Simulation summary

Pnma CaZrO3(100) on Pm-3m Na3OCl(110)
functional: r²SCAN+rVV10 with HSE06 band edges
valence offset (film less substrate): -1.43 eV
conduction offset (film less substrate): 0.54 eV

orthorhombic Gd2HfO5 (Cmcm, no. 63), calculated at 600 K
functional: r2SCAN
cubic forces at classical thermal displacements percent of harmonic: 20
four phonon percent of heat carrying phonons scattering: 10
tunnelling percent of conductivity: 11

rhombohedral CaSn(BO3)2 (R-3, no. 148), calculated at 300 K
functional: r2SCAN
median free path (heat carriers): 54 nm
median speed (heat carriers): 3.5 km/s
median lifetime (heat carriers): 12 ps

monoclinic Ba2CuZn2 (C2/m, no. 12)
functional: r2SCAN
elastic constant (C46): 0.1 GPa

rhombohedral Tl3Ce3PaS8 (R-3m, no. 166)
functional: r²SCAN+rVV10
formation energy: -1.70 eV/atom

rhombohedral Al2VO4 (R-3m, no. 166)
functional: r2SCAN
density: 3.74 g/cm³
energy above competing phases: 181 meV/atom
cohesive energy: 6.16 eV/atom
states at Fermi level: 0.18 per eV per atom

BaIn2Se4 (Fddd), La on Ba's site, site 8a at 0.12 0.12 0.12, in the growth that favours it most
functional: r²SCAN+rVV10 with HSE06 band edges
remark: further charges may be stable
formation energy with Fermi level in mid gap: -0.10 eV

trigonal Ac4O2S3F2 (P-3m1, no. 164)
functional: r2SCAN
rms displacement along one axis at 0 K (Ac): 0.030 Å
rms displacement along one axis at 0 K (O): 0.060 Å
rms displacement along one axis at 0 K (S): 0.053 Å
rms displacement along one axis at 0 K (F): 0.062 Å

triclinic C7H10I2N2OSe (P-1, no. 2)
functional: r²SCAN+rVV10 shifted to the HSE06 gap
theoretical onset above band gap: 0.15 eV
onset of direct absorption at 10 per μm: 3.37 eV
direct absorption at 589 nm: 0.00 per μm
efficiency of an ideal solar cell 0.5 μm thick by direct absorption: 3.9 %

orthorhombic Bi3PS2 (Immm, no. 71)
functional: HSE06
lowest optical phonon at the zone centre (negative if imaginary): -47.95 cm⁻¹

nine-layer rhombohedral BaRuO3
functional: vdW-DF3-opt2
remark: in its own antiferromagnetic order
magnetic moment: 0.00 μB/atom
expt.: BaRuO3 (3C cubic perovskite, Pm-3m): saturation moment per atom = 0.16 μB

cubic InZrN2 (Fd-3m, no. 227)
functional: WC
remark: doubtful: it includes the strain energy of another functional's geometry
energy relative to the P4/mmm order: 47.72 meV/atom

Sr2Pd5Sb2 (P4/mmm)
functional: r2SCAN
theoretical band gap with spin-orbit coupling: 0.00 eV

monoclinic LaTa2O6 (C2/m, no. 12)
functional: r2SCAN
magnetic moment: 0.00 μB/atom

orthorhombic LaRhBi (Pnma, no. 62)
functional: r2SCAN
reflectance (450 nm): 44 %
reflectance (550 nm): 45 %
reflectance (633 nm): 41 %
reflectance (650 nm): 41 %

amorphous La2O3, interstitial C
functional: HSE06
remark: this method failed its lab check; a learned potential made the glass
standard deviation over sites of the transition level above valence band (+4/+3): 0.17 eV
standard deviation over sites of the transition level above valence band (+3/+2): 0.60 eV
standard deviation over sites of the transition level above valence band (+2/+1): 0.01 eV
standard deviation over sites of the transition level above valence band (-2/-3): 0.41 eV
standard deviation over sites of the transition level above valence band (-3/-4): 0.13 eV
standard deviation over sites of the transition level above valence band (+4/+2): 0.31 eV